Calculated properties

Compound; Space group; System; Method; Remark; Result; experiment
hexagonal Ge2 In3 Ir1 La3; #189; -; r²SCAN; -; average volume per atom 24.6 Å^3/atom; -
hexagonal Ag2 La1 Mg3; #191; -; r²SCAN; -; "absorption cross section per unit volume of a small sphere in water from 400 to 700 nm 30 μm²/μm³; absorption cross section per unit volume of a small sphere in water from 700 to 1350 nm 3.8 μm²/μm³"; -
Fe2TiO5; C2/c; -; r2SCAN+U; -; "zz component of the Fe electric-field-gradient tensor in its principal axis system -1.78 ×10²¹ V/m²; asymmetry parameter of the electric field gradient at Fe 0.30; zz component of the Ti electric-field-gradient tensor in its principal axis system 2.72 ×10²¹ V/m²; asymmetry parameter of the electric field gradient at Ti 0.49; absolute value of eQV_zz/h at the titanium nucleus 16.2 MHz; highest nuclear quadrupole resonance frequency of titanium 3.39 MHz"; -
monoclinic Ag1 Ba1 Cu1 F6; #5; -; r2SCAN+U; -; "Ag 4d PDOS per atom integrated over occupied states 9.3; occupied Ag 4d band center relative to the valence band maximum -2.21 eV; Ba 5p PDOS per atom integrated over occupied states 6.0; occupied Ba 5p band center relative to the valence band maximum -9.82 eV; Cu 3d PDOS per atom integrated over occupied states 9.1; occupied Cu 3d band center relative to the valence band maximum -2.82 eV"; -
monoclinic La1 Mg11 Zn1; #12; -; r²SCAN; -; "absolute value of eQV_zz/h at the zinc nucleus 4.20 MHz; highest nuclear quadrupole resonance frequency of zinc 1.12 MHz"; -
monoclinic Cd1 Na1 O2 Rb1 (0 0 1); #15; 9.6 Å thick film; HSE12s; -; surface ionization energy 4.25 eV; -
CsCl-type TiBe; -; -; r²SCAN; -; "plasma energy 2.47 eV; rms electron group velocity at EF 3.52 ×10⁵ m/s; figure of merit ρ0λ 29.8 ×10⁻¹⁶ Ω m²"; -
tetragonal Bi1 Ca2 H1; #129; -; r²SCAN; -; "E_above_hull 0.0 meV/atom; E_coh 3.14 eV atom⁻¹; D_calc 5.07 g/cm³; formation energy per atom including spin-orbit coupling -0.927 eV atom⁻¹"; -
rhombohedral Cd2 Hg1 Mg1 O4; #160; -; r²SCAN; -; average volume per atom 15.4 Å^3/atom; -
tetragonal copper aluminium ditelluride; #122; -; HSEsol; -; "computed smallest direct band-gap energy Eg,dir 2.24 eV; computed fundamental gap including spin–orbit effects 2.02 eV; D_calc 5.35 g/cm³; decomposition energy (negative if stable) -70 meV/atom"; band gap 2.06 eV, band gap 2.06 eV (approximate), density 5.47 g/cm³ (chalcopyrite, 298 K)
Ba2PdZrO6; Fm-3m; -; r²SCAN; -; energy separation ΔE to the next valence band 0.00 eV; -
monoclinic Ac1 F7 Rh1; #4; -; r²SCAN; -; "valence-band hole effective mass at an angle of 2° to c 5.8 m_0; valence-band hole effective mass at an angle of 2° to the reciprocal axis a* 33 m_0"; -
monoclinic Au4 Ca3 Si2; #12; -; r²SCAN; -; "spectral reflectance R(λ) at 450 nm 55 %; spectral reflectance R(λ) at 550 nm 60 %; spectral reflectance R(λ) at 633 nm 60 %; spectral reflectance R(λ) at 650 nm 60 %"; -
monoclinic La3 P3 Se2 Sr3 Te1; #8; -; DFT-LDA; doubtful; me* 0.37 m_0; -
Rb3KTl2Cl6; C2/m; -; r2SCAN+rVV10; -; "effective mass of holes at 17° to the a-axis 4.5 m_0; effective mass of holes in the b direction 8.7 m_0; hole effective mass at 17° from the c* axis 12 m_0"; -
tetragonal O1 Pu1 Se2 Sn1; #129; -; r2SCAN+rVV10; -; computed Eg 0.00 eV; -